| Formula | Symmetry | Functional | Result | expt. |
|---|---|---|---|---|
| tetragonal AgClO₄Pb₄ | P4/n, tetragonal | r2SCAN+rVV10 and r2SCAN | most intense Raman peak 150 cm⁻¹; area percentage of the strongest Raman peak 46; differential Raman cross section per unit volume of the strongest line 1300 ×10⁻⁹ per cm per sr; spectrally integrated Raman efficiency (all bands) 2900 ×10⁻⁹ per cm per sr; mean ε∞ 5.33 | - |
| MgCd2O3 | Cc | r²SCAN | most intense Raman peak 191 cm⁻¹; area percentage of the strongest Raman peak 16; differential Raman cross section per unit volume of the strongest line 40 ×10⁻⁹ per cm per sr; spectrally integrated Raman efficiency (all bands) 250 ×10⁻⁹ per cm per sr; mean ε∞ 4.46 | - |
| monoclinic Nb₂O₆Sn | C2/c, monoclinic | r²SCAN | most intense Raman peak 782 cm⁻¹; area percentage of the strongest Raman peak 38; differential Raman cross section per unit volume of the strongest line 4300 ×10⁻⁹ per cm per sr; spectrally integrated Raman efficiency (all bands) 11000 ×10⁻⁹ per cm per sr; mean ε∞ 6.22 | - |
| monoclinic AgP₃Se₆ | C2, monoclinic | r2SCAN+rVV10 and r2SCAN | most intense Raman peak 209 cm⁻¹; area percentage of the strongest Raman peak 20; differential Raman cross section per unit volume of the strongest line 13000 ×10⁻⁹ per cm per sr; spectrally integrated Raman efficiency (all bands) 65000 ×10⁻⁹ per cm per sr; mean ε∞ 10.08 | - |
| Ge | - | r²SCAN | most intense Raman peak 297 cm⁻¹; mean ε∞ 17.50 | electronic permittivity 15.8 |
| tetragonal AgGaSe₄Sn | I-4, tetragonal | r2SCAN+rVV10 and r2SCAN | most intense Raman peak 174 cm⁻¹; area percentage of the strongest Raman peak 50; differential Raman cross section per unit volume of the strongest line 9700 ×10⁻⁹ per cm per sr; spectrally integrated Raman efficiency (all bands) 19000 ×10⁻⁹ per cm per sr; mean ε∞ 7.60 | - |
| monoclinic CuGaSTe | Cc, monoclinic | r²SCAN | most intense Raman peak 189 cm⁻¹; area percentage of the strongest Raman peak 35; differential Raman cross section per unit volume of the strongest line 9000 ×10⁻⁹ per cm per sr; spectrally integrated Raman efficiency (all bands) 26000 ×10⁻⁹ per cm per sr; mean ε∞ 9.73 | - |
| tetragonal AlGaS₄Zn | I-4, tetragonal | r²SCAN | most intense Raman peak 228 cm⁻¹; area percentage of the strongest Raman peak 66; differential Raman cross section per unit volume of the strongest line 800 ×10⁻⁹ per cm per sr; spectrally integrated Raman efficiency (all bands) 1200 ×10⁻⁹ per cm per sr; mean ε∞ 5.10 | - |
| hexagonal STi | P6₃/mmc, hexagonal | r²SCAN | most intense Raman peak 282 cm⁻¹ | - |
| 2H delafossite AlCuO₂ | - | r²SCAN | most intense Raman peak 773 cm⁻¹; area percentage of the strongest Raman peak 80; differential Raman cross section per unit volume of the strongest line 130 ×10⁻⁹ per cm per sr; spectrally integrated Raman efficiency (all bands) 160 ×10⁻⁹ per cm per sr; mean ε∞ 5.25 | AlCuO2 (R-3m): electronic permittivity 5.1 (single crystal, in the basal plane, fit to refractive-index dispersion from interference fringes) |
| inverse spinel O₄SnZn₂ | Imma, orthorhombic | r²SCAN | most intense Raman peak 648 cm⁻¹; area percentage of the strongest Raman peak 58; differential Raman cross section per unit volume of the strongest line 160 ×10⁻⁹ per cm per sr; spectrally integrated Raman efficiency (all bands) 270 ×10⁻⁹ per cm per sr; mean ε∞ 4.08 | O4SnZn2 (Fd-3m): electronic permittivity 4.13 (film, optical reflectance) |
| orthorhombic O₅V₂ | Fdd2, orthorhombic | r²SCAN | most intense Raman peak 1077 cm⁻¹; area percentage of the strongest Raman peak 15; differential Raman cross section per unit volume of the strongest line 96 ×10⁻⁹ per cm per sr; spectrally integrated Raman efficiency (all bands) 630 ×10⁻⁹ per cm per sr; mean ε∞ 3.12 | O5V2 (Pmmn): electronic permittivity 4 |